First-principles data

* ZrGe2 (zirconium digermanide) (space group P6_222): r2SCAN volume per atom 18.1 Å³/atom; vs lab value: ZrGe2 (Cmcm): volume 17.78 Å³/atom (diffraction)
* InGa5P3Sb3 (space group P3m1): MACE-MPA-0 (machine-learned potential) formation enthalpy -0.17 eV/atom
* Ba1 F25 Np6 (space group R-3m): r²SCAN+U J_s 0.47 T, DOS spin polarization at E_F 100 %
* HfTi3Fe4Sb4 (space group P-43m): r2SCAN formation enthalpy -0.35 eV/atom